First-principles data

PtSi2 (space group Cmce)
functional: hybrid DFT (HSE06)
computed band gap: 0.00 eV

AgLiO6Ta2 (space group R3)
functional: DFT (LDA)
computed band gap: 2.08 eV

CoFeH6Pa (space group P-6m2)
functional: DFT (r2SCAN)
computed band gap: 0.00 eV

AgCuF3 (space group P-1)
functional: hybrid DFT (HSE06)
computed band gap: 3.78 eV

Bi2MoO6 (space group P21/c)
functional: HSE06, corrected for spin-orbit coupling
computed band gap: 3.86 eV
lab value: Bi2MoO6 (orthorhombic Aurivillius, Pca21): band gap 2.56 eV (powder, UV-vis diffuse reflectance)

In2Rh (space group I4/mcm), (101) surface, thickness t = 10.7 Å
functional: hybrid DFT (HSE06)
computed band gap: 0.00 eV

ordered Hf1.5Zr0.5CSn (space group P3m1)
functional: hybrid DFT (HSE06)
computed band gap: 0.00 eV

ScNaTe2 (space group R3m), on the lattice of ScAgTe2
functional: hybrid DFT (HSE06)
computed band gap: 1.80 eV
lab value: unstrained ScNaTe2 (R-3m): band gap 1.2 eV (powder, optical absorption)